Calculated properties

Fe$_5$P$_3$Sr in Cmcm was studied in r2SCAN, where its energy above the ground-state hull equals 61 meV atom⁻¹, its E$_{coh}$ per atom equals 4.41 eV atom⁻¹, its DOS at E$_F$ equals 0.50 per eV per atom, its unrenormalised electronic heat capacity coefficient equals 10.62 mJ/(mol K²) and its density ρ equals 5.84 g/cm³. Within r2SCAN, Ni$_2$P$_3$Zr$_2$ in C2/m is found to have an energy above the ground-state hull of 30 meV atom⁻¹, an E$_{coh}$ per atom of 5.55 eV atom⁻¹, a DOS at E$_F$ of 0.36 per eV per atom, an unrenormalised electronic heat capacity coefficient of 6.02 mJ/(mol K²) and a density ρ of 6.19 g/cm³. CoSn4Bi in C2/c was studied in r2SCAN, where its energy above the ground-state hull equals 197 meV atom⁻¹, its E$_{coh}$ per atom equals 3.15 eV atom⁻¹, its DOS at E$_F$ equals 0.55 per eV per atom, its unrenormalised electronic heat capacity coefficient equals 7.80 mJ/(mol K²), its density ρ equals 7.85 g/cm³ and its formation energy with SOC equals 0.201 eV atom⁻¹. La2Cu2Si in Cmmm was studied in r2SCAN, where its energy above the ground-state hull equals 103 meV atom⁻¹, its E$_{coh}$ per atom equals 4.44 eV atom⁻¹, its DOS at E$_F$ equals 0.60 per eV per atom, its unrenormalised electronic heat capacity coefficient equals 7.05 mJ/(mol K²) and its density ρ equals 6.52 g/cm³. Within r2SCAN, CrMo$_4$Nb in P4/mmm is found to have an energy above the ground-state hull of 97 meV atom⁻¹, an E$_{coh}$ per atom of 5.37 eV atom⁻¹, a DOS at E$_F$ of 0.43 per eV per atom, an unrenormalised electronic heat capacity coefficient of 6.06 mJ/(mol K²) and a density ρ of 9.48 g/cm³. Within r2SCAN, Al$_2$BNi$_6$ in Fm$\bar{3}$m is found to have an energy above the ground-state hull of 13 meV atom⁻¹, an E$_{coh}$ per atom of 5.04 eV atom⁻¹, a DOS at E$_F$ of 0.53 per eV per atom, an unrenormalised electronic heat capacity coefficient of 11.25 mJ/(mol K²) and a density ρ of 7.24 g/cm³. Within r²SCAN+rVV10, lithium fluorosulfonate (LiSO$_3$F) in C2/m is found to have a C$_V$ at 50 K of 26.4 J/(mol K), a C$_V$ at 100 K of 46.8 J/(mol K), a C$_V$ at 200 K of 77.4 J/(mol K), a C$_V$ at 298 K of 97.8 J/(mol K), a C$_V$ at 600 K of 127.8 J/(mol K) and a C$_V$ at 1000 K of 140.4 J/(mol K). Within PBEsol+DMFT, HfNbBN in R3m (on the lattice of HfNbCN) is found to have an electronic specific heat coefficient C$_{el}$/T of 3.564 mJ/(mol K²). PtS$_7$Sn$_2$TeV in Cm was studied in PBEsol+DMFT, where its electronic specific heat coefficient C$_{el}$/T equals 64.32 mJ/(mol K²). Within PBEsol+DMFT, Hf$_5$Mo in Cmmm (in the Ta$_5$Mo lattice) is found to have an electronic specific heat coefficient C$_{el}$/T of 16.566 mJ/(mol K²). Within PBEsol+DMFT, Ca$_2$PRh$_3$ in R$\bar{3}$m is found to have an electronic specific heat coefficient C$_{el}$/T of 8.142 mJ/(mol K²). In$_2$OSc$_6$ in Fm$\bar{3}$m was studied in PET-OMAD-S (machine-learned potential), where its minimum optical phonon frequency ω$_{min}$ at the Γ point (imaginary modes negative) equals 107.3 cm-1, its α$_V$/3 (300 K) equals 11.85 ×10⁻⁶ K⁻¹, its average Grüneisen parameter at 300 K equals 1.401, its C$_p$(300 K) equals 210.06 J/(mol K) and its entropy at 298.15 K equals 272.43 J/(mol K). Within PET-OMat, harmonic, on a structure that the potential relaxed and DFT didn't, NiSe$_6$SnY$_2$ in P2$_1$/c is found to have an ω$_{upper}$/ω$_{lower}$ of the lowest phonon gap (MLIP, 1 if none) of 1.04, a zero-point energy from a machine-learned potential of 23.6 meV atom⁻¹ and a vibrational entropy at 298 K by a learned potential of 395 J/(mol K). Within r2SCAN, Al$_2$CoMnRh$_2$Ti$_2$ in P$\bar{4}$m2 is found to have an energy above the ground-state hull of 5 meV atom⁻¹, an E$_{coh}$ per atom of 5.18 eV atom⁻¹, a DOS at E$_F$ of 0.40 per eV per atom, an unrenormalised electronic heat capacity coefficient of 7.60 mJ/(mol K²) and a density ρ of 7.06 g/cm³. Ca2MgPt3Al4 in P-4m2 was studied in r2SCAN, where its energy above the ground-state hull equals 82 meV atom⁻¹, its E$_{coh}$ per atom equals 4.61 eV atom⁻¹, its DOS at E$_F$ equals 0.48 per eV per atom, its unrenormalised electronic heat capacity coefficient equals 11.3 mJ/(mol K²), its density ρ equals 6.87 g/cm³ and its formation energy with SOC equals -0.865 eV atom⁻¹. In the lab, CoTi2 (Fd-3m) shows a Sommerfeld coefficient of 5.85 mJ/(mol K²) (by heat capacity, on a single crystal). CoTi$_2$ in I4/mmm (8 GPa) was studied in PBEsol+DMFT, where its electronic specific heat coefficient C$_{el}$/T equals 8.772 mJ/(mol K²). amorphous Ge-Sb-Te (34 at.% Sb and 30 at.% Te, balance Ge) was studied in r²SCAN+rVV10 (remark: a learned potential made the glass), where its S$_{vib}$ at T = 300 K equals 5.40 k_B per atom and its zero-point energy equals 21.6 meV atom⁻¹. Within r2SCAN, La$_2$Rh$_7$ in P6$_3$/mmc is found to have an energy above the ground-state hull of 9 meV atom⁻¹, an E$_{coh}$ per atom of 5.59 eV atom⁻¹, a DOS at E$_F$ of 0.96 per eV per atom, an unrenormalised electronic heat capacity coefficient of 20.34 mJ/(mol K²) and a density ρ of 10.34 g/cm³. Within r2SCAN, MgSe$_3$Y$_2$ in I4/mmm is found to have an energy above the ground-state hull of 68 meV atom⁻¹, an E$_{coh}$ per atom of 4.72 eV atom⁻¹, a DOS at E$_F$ of 0.28 per eV per atom, an unrenormalised electronic heat capacity coefficient of 3.90 mJ/(mol K²) and a density ρ of 5.29 g/cm³. Within r2SCAN, O$_6$ScY$_3$ in Cmc2$_1$ is found to have a vibrational contribution to the entropy at 50 K of 9 J/(mol K), a vibrational contribution to the entropy at 100 K of 43 J/(mol K), a vibrational contribution to the entropy at 200 K of 124 J/(mol K), a vibrational contribution to the entropy at 298 K of 196 J/(mol K), a vibrational contribution to the entropy at 600 K of 350 J/(mol K) and a vibrational contribution to the entropy at 1000 K of 472 J/(mol K). Within r2SCAN, N$_2$SnSr$_2$ in Cmce is found to have a vibrational contribution to the entropy at 50 K of 14.5 J/(mol K), a vibrational contribution to the entropy at 100 K of 48.0 J/(mol K), a vibrational contribution to the entropy at 200 K of 105.0 J/(mol K), a vibrational contribution to the entropy at 298 K of 146.5 J/(mol K), a vibrational contribution to the entropy at 600 K of 228.0 J/(mol K) and a vibrational contribution to the entropy at 1000 K of 290.0 J/(mol K). AgLa$_2$Pd$_4$Si$_3$ in P$\bar{4}$m2 was studied in r2SCAN, where its energy above the ground-state hull equals 52 meV atom⁻¹, its E$_{coh}$ per atom equals 4.92 eV atom⁻¹, its DOS at E$_F$ equals 0.52 per eV per atom, its unrenormalised electronic heat capacity coefficient equals 12.3 mJ/(mol K²) and its density ρ equals 7.81 g/cm³. RuIr3 in Pmmm was studied in PET-OMAD-S (machine-learned potential), where its minimum optical phonon frequency ω$_{min}$ at the Γ point (imaginary modes negative) equals 135.2 cm-1, its α$_V$/3 (300 K) equals 6.449 ×10⁻⁶ K⁻¹, its average Grüneisen parameter at 300 K equals 2.532, its C$_p$(300 K) equals 96.36 J/(mol K) and its entropy at 298.15 K equals 131.48 J/(mol K). L12 TiPt3 in Pm-3m was studied in PBEsol+DMFT, where its electronic specific heat coefficient C$_{el}$/T equals 2.976 mJ/(mol K²). Hf2NbSe3Te3 in P3m1 was studied in PBEsol+DMFT, where its electronic specific heat coefficient C$_{el}$/T equals 12.105 mJ/(mol K²). amorphous Fe60Co24B16 was studied in r2SCAN (remark: a learned potential made the glass; some cells are partly ordered), where its S$_{vib}$ at T = 300 K equals 3.14 k_B per atom and its zero-point energy equals 46.3 meV atom⁻¹. Cr3Mn in Cmcm (on the lattice of Cr3Ru) was studied in PBEsol+DMFT, where its electronic specific heat coefficient C$_{el}$/T equals 18.648 mJ/(mol K²). Fe$_3$Hf$_2$Mn in R$\bar{3}$m was studied in r2SCAN, where its energy above the ground-state hull equals 14 meV atom⁻¹, its E$_{coh}$ per atom equals 5.22 eV atom⁻¹, its DOS at E$_F$ equals 0.37 per eV per atom, its unrenormalised electronic heat capacity coefficient equals 5.22 mJ/(mol K²), its density ρ equals 10.97 g/cm³ and its formation energy with SOC equals -0.230 eV atom⁻¹. Within r²SCAN+U, CaCoO$_6$Sr$_3$ in R$\bar{3}$c is found to have a vibrational contribution to the entropy at 50 K of 12 J/(mol K), a vibrational contribution to the entropy at 100 K of 55 J/(mol K), a vibrational contribution to the entropy at 200 K of 153 J/(mol K), a vibrational contribution to the entropy at 298 K of 235 J/(mol K), a vibrational contribution to the entropy at 600 K of 408 J/(mol K) and a vibrational contribution to the entropy at 1000 K of 543 J/(mol K). MgTlY in P$\bar{6}$2m was studied in r2SCAN, where its energy above the ground-state hull equals 0.0 meV atom⁻¹, its E$_{coh}$ per atom equals 3.09 eV atom⁻¹, its DOS at E$_F$ equals 0.10 per eV per atom, its unrenormalised electronic heat capacity coefficient equals 0.72 mJ/(mol K²), its density ρ equals 6.94 g/cm³ and its formation energy with SOC equals -0.500 eV atom⁻¹. Within r2SCAN, Ba$_2$NbO$_6$Zn in Fm$\bar{3}$m is found to have an energy above the ground-state hull of 84 meV atom⁻¹, an E$_{coh}$ per atom of 5.56 eV atom⁻¹, a DOS at E$_F$ of 0.48 per eV per atom, an unrenormalised electronic heat capacity coefficient of 11.3 mJ/(mol K²) and a density ρ of 6.47 g/cm³. Within r2SCAN, DyO$_2$Rb in R$\bar{3}$m is found to have a vibrational contribution to the entropy at 50 K of 12.0 J/(mol K), a vibrational contribution to the entropy at 100 K of 36.8 J/(mol K), a vibrational contribution to the entropy at 200 K of 80.4 J/(mol K), a vibrational contribution to the entropy at 298 K of 113.2 J/(mol K), a vibrational contribution to the entropy at 600 K of 177.6 J/(mol K) and a vibrational contribution to the entropy at 1000 K of 227.6 J/(mol K).